- orthorhombic ZnCl2 (Pna21): DFT-r2SCAN density 2.92 g/cm³, energy above competing phases -746 meV/atom, cohesive energy 2.74 eV/atom; vs observed: density 2.98 g/cm³ (δ, calculated from lattice parameters); ZnCl2 (phase not stated): cohesive energy 2.73 eV per atom (heats of formation)
- AlRhO3 (R-3): DFT-r2SCAN computed band gap 1.86 eV
- cubic SnTl2Cl6 (Fm-3m): DFT-r2SCAN shear modulus 9 GPa, Young's modulus 23 GPa
- 3C-SiC, -2.4% (001) biaxial strain: DFT-PBEsol volume 10.0 Å³/atom; vs observed: unstrained SiC (F-43m): volume 10.35 Å³/atom (diffraction)
- rhombohedral ZrCdO3 (R3c): SevenNet-0+D3(BJ) (machine-learned potential) lowest optical phonon at the zone centre (negative if imaginary) 87.03 cm⁻¹
- D022 VAl3 (I4/mmm): DFT (LDA) (remark: doubtful) density of states within about 0.2 eV of the Fermi level 0.213 states/eV per atom
- Bi2WO6 (Fmm2): DFT-HSE06 net moment 0.00 μB/atom
- triclinic Fe2CdSiO6 (P-1): DFT-PBE computed band gap 0.90 eV
- Na3Li4Cu10 (P4/mmm): DFT-r2SCAN highest vibration at Γ, without the longitudinal shift 462 cm⁻¹, lowest optical vibration 21 cm⁻¹, frequency of Na in step with its own copies 74 cm⁻¹
- AuCu3-type YSn3 (Pm-3m): DFT-r2SCAN energy of formation -0.41 eV/atom; vs observed: formation enthalpy -209.2 kJ/mol (calorimetry)
- cubic HgCsBr3 (Pm-3m), fixed CsCdBr3 cell: DFT-r2SCAN (remark: doubtful) density of states within about 0.2 eV of the Fermi level 0.104 states/eV per atom
- In6Te4Se5 (Cm): DFT-PBE computed least direct gap 0.64 eV